Computed values

Compound  Space group  Case  Method  Remark  Result  experiment
Li8Pb3  C2/m  (110) surface, 4.0 Å film  HSE06  -  calculated Eg 0.0 eV  -
Ni3CoSe4  P-43m  -  r2SCAN  -  11 component of the elastic stiffness tensor in Voigt notation 88.1 GPa; 12 component of the elastic stiffness tensor in Voigt notation 34.3 GPa; 44 component of the elastic stiffness tensor in Voigt notation 21.3 GPa  -
Sr3VBr8  C222  -  r²SCAN+U+rVV10  -  hole effective mass along b 11 m_e; a-axis hole mass mh,a 16 m_e; c-axis hole effective mass 36 m_e  -
Ta5NbC4  C2/m  -  r²SCAN+DMFT at 600 K with a fixed double counting, paramagnetic  -  Eg (DMFT, paramagnetic) 0.0 eV; mass renormalisation factor within DMFT 1.00; largest single-axis instantaneous local moment from dynamical mean-field theory 1.63 μ_B; DMFT long-time local moment along one axis in the paramagnetic state, maximum over sites 0.00 μ_B  -
Ba4Ru3O10  I4/mmm  -  r2SCAN  -  volume scaling exponent of the magnetic moment 0.50; hydrostatic bulk modulus 144 GPa  Ba4Ru3O10 (Cmce): bulk modulus = 113.3 GPa (X-ray diffraction to 5.4 GPa)
ordered Hf0.25Zr0.75Sb  R3  -  r2SCAN  -  volume per atom 23 Å^3/atom  -
Tl4SeCl2  I-42d  -  r²SCAN+rVV10  -  energy above the ground-state hull 34 meV atom⁻¹; cohesive energy 2.95 eV/atom; density 7.64 g cm⁻³; ΔEf with SOC -0.767 eV/atom  -
Ga4SnS7  Pmn2_1  -  HSE06  -  calculated smallest direct band-gap energy Eg,dir 3.64 eV; calculated Eg (with SOC) 3.55 eV; calculated lowest direct bandgap including spin-orbit interaction 3.61 eV  Ga4SnS7 (Pc): band gap = 3.1 eV
Ta6IrAu  Pm-3  -  r2SCAN  -  shear modulus μ 111 GPa; tensile modulus 288 GPa  -
Sr2CmSbO6  P2_1/c  -  r²SCAN shifted to the HSE06 gap  -  refractive index at 589 nm for light polarized nearly perpendicular to the ab plane 1.94; n (E ∥ b, λ = 589 nm) 1.95; n(589 nm) at 9° from the a axis 1.96  -
Ga3O3(AsO4)  R3m  -  r2SCAN  -  NN As–O separation 1.66 Å; NN Ga–O separation 1.87 Å  -
Sc5SbTe5 (001)  C2/m  ScTe termination above ScTe and ScSb  r²SCAN+rVV10  -  vacuum work function 3.2 eV  -
K3NpO4(OH)2·2H2O  P21/c  -  r2SCAN  -  magnetic moment 0.0 μB/atom  -
LaZnGa2Al  I-4m2  -  r2SCAN  metallic, and in good metals electrons carry most of the heat  ratio of bulk modulus to shear modulus 1.72; longitudinal wave velocity 4.76 km s⁻¹; shear wave velocity 2.72 km s⁻¹; mean sound velocity vm 3.02 km s⁻¹; T_Debye 333 K; κ_min 0.77 W m-1 K-1  -
La8MgNi2Al  Imm2  -  r2SCAN  -  principal EFG component Vzz at the Mg site -0.27 ×10²¹ V/m²; electric field gradient asymmetry η at the magnesium nucleus 0.65; unsigned quadrupole coupling constant (QCC) of Mg 1.30 MHz; highest zero-field quadrupole resonance frequency of the Mg nuclei 0.364 MHz; principal EFG component Vzz at the Al site 0.53 ×10²¹ V/m²; electric field gradient asymmetry η at the aluminum nucleus 0.44  -
Y2Ni4ZnAs3  P-4m2  -  r2SCAN  -  principal EFG component Vzz at the Y site -3.50 ×10²¹ V/m²; electric field gradient asymmetry η at the yttrium nucleus 0.34; principal EFG component Vzz at the Zn site -4.43 ×10²¹ V/m²; electric field gradient asymmetry η at the zinc nucleus 0.00; unsigned quadrupole coupling constant (QCC) of Zn 13.1 MHz; highest zero-field quadrupole resonance frequency of the Zn nuclei 3.92 MHz  -
antiperovskite Ca3SnO  -  Sn-on-O antisite  r²SCAN with HSE06 band edges  -  unpaired-electron count n_unp at a net charge of +1 1  -
YSc3Zn4  P4/mmm  -  PBEsol  -  volume per atom 19 Å^3/atom  -
TaCoZn  Cmcm  -  r2SCAN  -  ωp 4.01 eV; root mean square (RMS) electron velocity on the Fermi surface 3.76 ×10⁵ m/s; product of resistivity and mean free path 12.4 ×10⁻¹⁶ Ω m²; ħω_p,min 3.87 eV; max. plasma freq. 4.17 eV; ρλ along the most favorable axis 11.3 ×10⁻¹⁶ Ω m²  -
Ba2NiBiN  P4/mmm  -  HSE06  -  calculated Eg 0.0 eV  -
Ni7ZnAs2  I4/mmm  -  r2SCAN  -  unscreened Drude plasma energy 4.05 eV; minimum unscreened plasma energy over polarizations 3.78 eV; lowest bulk plasmon energy 17.08 eV; −Re(ε)/Im(ε) at a wavelength of 633 nm 0.46; percentage of solar radiation absorbed by an opaque slab 36 %; visible light transmission (VLT) through a 10 nm film 27 %  -
ordered Rb0.5Li0.5PuBr4  P2/m  -  r²SCAN+rVV10  -  plutonium site moment 4.79 μ_B  -
scheelite-type ScVO4  I41/a  -  r2SCAN  -  cell length a 4.851 Å; unit-cell parameter c 10.62 Å; density 4.250 g cm⁻³; average nearest-neighbor distance 1.804 Å  ScVO4 (I41/amd): density = 3600 kg/m³
CsRb2AlF6  R-3m  -  r2SCAN  -  non-SOC r2SCAN band gap 6.44 eV  -
Ag2P2O7  C2/m  -  r²SCAN and HSE06  -  static dielectric constant 10  -
ZnIn2SnP4  I-42m  absolute temperature 600 K  r2SCAN  -  median mean free path of heat-carrying phonons 180 nm; median group velocity of heat-carrying phonons 2.6 km s⁻¹; median lifetime of heat-carrying phonons 66 ps  -
Sr4SbPO  I4mm  conduction electrons  r²SCAN with spin–orbit coupling  -  Seebeck coefficient at room temperature and a carrier concentration of 1e+18 cm⁻³ -356 μV/K; Seebeck coefficient at room temperature and a carrier concentration of 1e+19 cm⁻³ -171 μV/K; Seebeck coefficient at room temperature and a carrier concentration of 1e+20 cm⁻³ -52 μV/K  -
NiAg8 (110)  I4/mmm  thickness t = 18.0 Å  HSE06  -  near-Fermi-level density of states (DOS, window half-width ≈ 0.2 eV) 0.248 states/eV per atom  -
ScMgAuZn  F-43m  -  r2SCAN  -  volume per atom 18 Å^3/atom  -
Al(SO4)(OH)  C2/c  -  r2SCAN  -  energy above the ground-state hull 0.0 meV atom⁻¹; cohesive energy 4.88 eV/atom; density 3.03 g cm⁻³  -
Ba3AgSbO6  R-3c  -  r2SCAN  -  calculated lowest direct bandgap including spin-orbit interaction 2.82 eV  -
Ca5MnO6  C2/m  -  HSE06  -  calculated smallest direct band-gap energy Eg,dir 4.48 eV  -